Task: estimate the r2SCAN result for rhombohedral ScNa2IO6 (R-3, #148) (remark: without LO-TO splitting).
Answer: ω_max(Γ) 819 cm⁻¹

Q: What does PBEsol give for thortveitite-type Sc2Si2O7 (remark: without LO-TO splitting)?
A: The ω_max(Γ) is 1136 cm⁻¹.

Q: What does PBEsol give for cubic LuH2 (remark: without LO-TO splitting)?
A: The ω_max(Γ) is 1204 cm⁻¹.
When LuH2 (Fm-3m) is measured, the highest zone-centre phonon is 1200 cm⁻¹ (powder, Raman spectroscopy).

Task: estimate the PBE result for rhombohedral ZnPbSeTe (R3m, #160) (remark: without LO-TO splitting).
Answer: ω_max(Γ) 185 cm⁻¹

Q: What does CHGNet 0.3.0 (machine-learned potential) give for nickeline (NiAs) (P63/mmc) (remark: without LO-TO splitting)?
A: The ω_max(Γ) is 194 cm⁻¹.

Task: estimate the PBEsol result for gersdorffite-P213 (NiAsS) (remark: without LO-TO splitting).
Answer: ω_max(Γ) 329 cm⁻¹

Q: What does r2SCAN give for hexagonal NbTiN2 (P-6m2, #187) (remark: without LO-TO splitting)?
A: The ω_max(Γ) is 626 cm⁻¹.

Task: estimate the PET-OMAD-S (machine-learned potential) result for trigonal VMoC2 (P-3m1, #164) (remark: without LO-TO splitting).
Answer: ω_max(Γ) 679 cm⁻¹

Task: estimate the HSE06 result for monoclinic TaOCl2 (C2/m, #12) (remark: without LO-TO splitting).
Answer: ω_max(Γ) 428 cm⁻¹

Q: What does PBEsol give for tetragonal TiPbO3 (P4mm, #99) (under biaxial strain of +2% in the (001) plane) (remark: without LO-TO splitting)?
A: The ω_max(Γ) is 602 cm⁻¹.
In experiments on unstrained TiPbO3 (tetragonal perovskite, P4mm), the highest zone-centre phonon is 626.8 cm⁻¹ (ceramic, 300 K, unpolarised Raman).

Q: What does r2SCAN give for orthorhombic NH4Na2I3 (Imm2, #44) (remark: without LO-TO splitting)?
A: The ω_max(Γ) is 3437 cm⁻¹.

Q: What does PBEsol give for trigonal NbTaC (P3m1, #156) (remark: without LO-TO splitting)?
A: The ω_max(Γ) is 650 cm⁻¹.